Computed values

monoclinic Mn<sub>2</sub>Ti<sub>3</sub>O<sub>8</sub> (C2/m) / r²SCAN+U / pressure coefficient dω/dp of the highest optical phonon 3.9 cm-1/GPa / γ<sub>i</sub> of the highest-frequency mode 0.85 / lowest mode Grüneisen parameter γ<sub>i</sub>, excluding modes below 50 cm-1 0.4 / volumetric elastic modulus 152 GPa
Gd3GaO6 (Cmc21) / r2SCAN / pressure coefficient dω/dp of the highest optical phonon 3.5 cm-1/GPa / γ<sub>i</sub> of the highest-frequency mode 0.77 / lowest mode Grüneisen parameter γ<sub>i</sub>, excluding modes below 50 cm-1 0.3 / volumetric elastic modulus 144 GPa
X2-Lu2SiO5 (C2/c) / r2SCAN / pressure coefficient dω/dp of the highest optical phonon 6.7 cm-1/GPa / γ<sub>i</sub> of the highest-frequency mode 0.71 / volumetric elastic modulus 106 GPa [experiment: bulk modulus 135 GPa]
SiC (P63mc) / r2SCAN / pressure coefficient dω/dp of the highest optical phonon 4.6 cm-1/GPa / γ<sub>i</sub> of the highest-frequency mode 1.07 / lowest mode Grüneisen parameter γ<sub>i</sub>, excluding modes below 50 cm-1 -0.04 / volumetric elastic modulus 228 GPa [experiment: SiC (β (cubic), F-43m): bulk modulus 224 GPa]
CdZn4Te4S (Imm2) / r²SCAN+rVV10 / pressure coefficient dω/dp of the highest optical phonon 8.9 cm-1/GPa / γ<sub>i</sub> of the highest-frequency mode 1.58 / lowest mode Grüneisen parameter γ<sub>i</sub>, excluding modes below 50 cm-1 -1.4 / volumetric elastic modulus 54 GPa
orthorhombic Sc<sub>2</sub>S<sub>3</sub> (Fddd) / r2SCAN / pressure coefficient dω/dp of the highest optical phonon 4.6 cm-1/GPa / γ<sub>i</sub> of the highest-frequency mode 0.75 / lowest mode Grüneisen parameter γ<sub>i</sub>, excluding modes below 50 cm-1 0.4 / volumetric elastic modulus 61 GPa
rhombohedral Y<sub>3</sub>ScO<sub>6</sub> (R-3) / r2SCAN / pressure coefficient dω/dp of the highest optical phonon 5.2 cm-1/GPa / γ<sub>i</sub> of the highest-frequency mode 1.26 / lowest mode Grüneisen parameter γ<sub>i</sub>, excluding modes below 50 cm-1 -0.5 / volumetric elastic modulus 156 GPa
antifluorite Li<sub>2</sub>Se / r2SCAN / pressure coefficient dω/dp of the highest optical phonon 12.5 cm-1/GPa / γ<sub>i</sub> of the highest-frequency mode 1.26 / lowest mode Grüneisen parameter γ<sub>i</sub>, excluding modes below 50 cm-1 1.26 / volumetric elastic modulus 35 GPa
alpha-Sn (Fd-3m) / r2SCAN / pressure coefficient dω/dp of the highest optical phonon 6.4 cm-1/GPa / γ<sub>i</sub> of the highest-frequency mode 1.45 / lowest mode Grüneisen parameter γ<sub>i</sub>, excluding modes below 50 cm-1 1.45 / volumetric elastic modulus 43 GPa [experiment: bulk modulus 43 GPa (diamond cubic (alpha))]
tetragonal Sr<sub>2</sub>Bi<sub>2</sub>Ti<sub>2</sub>OF<sub>2</sub> (I4/mmm) / r2SCAN (remark: In frozen waves, with the same functional and other k-points, the mode nearest to the one at 444 cm⁻¹ lies at 464, so that frequency is doubtful) / pressure coefficient dω/dp of the highest optical phonon 11.8 cm-1/GPa / γ<sub>i</sub> of the highest-frequency mode 1.71 / lowest mode Grüneisen parameter γ<sub>i</sub>, excluding modes below 50 cm-1 -0.16 / volumetric elastic modulus 64 GPa
orthorhombic Y<sub>2</sub>TiO<sub>5</sub> / r2SCAN / pressure coefficient dω/dp of the highest optical phonon 4.1 cm-1/GPa / γ<sub>i</sub> of the highest-frequency mode 0.70 / lowest mode Grüneisen parameter γ<sub>i</sub>, excluding modes below 50 cm-1 -1.2 / volumetric elastic modulus 147 GPa
Mn2VO6 (P42/mnm) / r²SCAN+U / pressure coefficient dω/dp of the highest optical phonon 6.4 cm-1/GPa / γ<sub>i</sub> of the highest-frequency mode 1.99 / lowest mode Grüneisen parameter γ<sub>i</sub>, excluding modes below 50 cm-1 -4.1 / volumetric elastic modulus 235 GPa
monoclinic BaSc<sub>2</sub>F<sub>8</sub> (C2/m) / r2SCAN / pressure coefficient dω/dp of the highest optical phonon 4.6 cm-1/GPa / γ<sub>i</sub> of the highest-frequency mode 1.02 / lowest mode Grüneisen parameter γ<sub>i</sub>, excluding modes below 50 cm-1 0.76 / volumetric elastic modulus 108 GPa
MoPt2-type VPt2 (Immm) / r2SCAN / pressure coefficient dω/dp of the highest optical phonon 2.4 cm-1/GPa / γ<sub>i</sub> of the highest-frequency mode 2.48 / lowest mode Grüneisen parameter γ<sub>i</sub>, excluding modes below 50 cm-1 2.3 / volumetric elastic modulus 238 GPa
orthorhombic Rh<sub>2</sub>Si (Pnma) / r2SCAN / pressure coefficient dω/dp of the highest optical phonon 1.7 cm-1/GPa / γ<sub>i</sub> of the highest-frequency mode 1.08 / lowest mode Grüneisen parameter γ<sub>i</sub>, excluding modes below 50 cm-1 0.86 / volumetric elastic modulus 232 GPa
Fe2CuGe2 (Pmma) / r2SCAN / pressure coefficient dω/dp of the highest optical phonon 4.6 cm-1/GPa / γ<sub>i</sub> of the highest-frequency mode 1.58 / lowest mode Grüneisen parameter γ<sub>i</sub>, excluding modes below 50 cm-1 1.0 / volumetric elastic modulus 118 GPa